Calculated properties

According to rMS-RPBEl, ordered Mg0.6Cd0.4 (C2/m, No. 12) has a volume of 23.0 Å³/atom.
At the DFT-r2SCAN level, RaHfSe3 (P63/mmc, No. 194) shows a volume of 29.5 Å³/atom.
According to optB86b-vdW, BaHg (Pm-3m) has a volume of 35.0 Å³/atom.
According to DFT-r2SCAN, CaB2O3F2 (P31m, No. 157) has a volume of 9.2 Å³/atom.
At the DFT-HSE06 level, Sc4CuAuZnAl (R3m, No. 160) (1 + 1 superlattice) shows a volume of 18.9 Å³/atom.
At the DFT-r2SCAN level, CaAuGa4 (Cmcm, No. 63) shows a volume of 19.2 Å³/atom.
According to DFT-r2SCAN, monoclinic Y2MoO6 has a volume of 12.8 Å³/atom. When it is measured, the volume is 12.70 Å³/atom (diffraction).
At the DFT-r2SCAN level, MgAlGeN3 (P21, No. 4) shows a volume of 11.2 Å³/atom.
According to MACE-MPA-0 (machine-learned potential), Pd8AuGe2 (C2/m, No. 12) (+1.5% biaxial strain in the (001) plane) has a volume of 15.9 Å³/atom.
According to DFT-r2SCAN, Th4Pd15Zn (P4/mmm, No. 123) has a volume of 17.7 Å³/atom.
According to DFT-r2SCAN, SnCdZn2O4 (P3m1) has a volume of 14.5 Å³/atom.
According to DFT-r2SCAN, V6O11F (Amm2, No. 38) has a volume of 9.9 Å³/atom.
At the r2SCAN+rVV10 level, titanium trisulfide (TiS3) (P21/m, No. 11) shows a volume of 18.6 Å³/atom. Experiment gives it a volume of 18.12 Å³/atom (293 K, diffraction).
According to r2SCAN+D3(BJ), Sc4Sn2N (I4/mmm) has a volume of 20.1 Å³/atom.
At the DFT-r2SCAN level, NbMnGe (I4/mmm, No. 139) shows a volume of 15.1 Å³/atom. When NbMnGe (P-62m) is measured, the volume is 14.94 Å³/atom (diffraction).
According to rSCAN, ScSbTe (P4/nmm, No. 129) has a volume of 27.6 Å³/atom.